orthorhombic Sb2Se3 (Pnma) by PET-OMat-S+D3(BJ) (machine-learned potential) -> cell volume per atom 26.4 Å^3/atom [experiment: volume 27.09 Å³/atom (diffraction)]
Ni2CuGa (Pmmn) by DFT-r2SCAN -> hyperbolic bandwidth 0.00 eV, average interband ε₂ between 800 and 2500 nm 22
SeBr3 (Cm), keeping the TeBr3 lattice by HSE06+D3 (remark: doubtful) -> hole conductivity effective mass (directional harmonic mean) 3.514 m_0
MgCd6SeTe6 (R3m) by DFT-r2SCAN -> minimum optical phonon frequency ω_min at the Γ point (imaginary modes negative) 16.95 cm⁻¹, average κL at room temperature 4.033 W m-1 K-1, lattice thermal conductivity perpendicular to the c axis at room temperature 4.276 W m-1 K-1, κph ∥ c at room temperature 3.547 W m-1 K-1, average lattice thermal conductivity of the isotopically pure crystal at room temperature 4.099 W m-1 K-1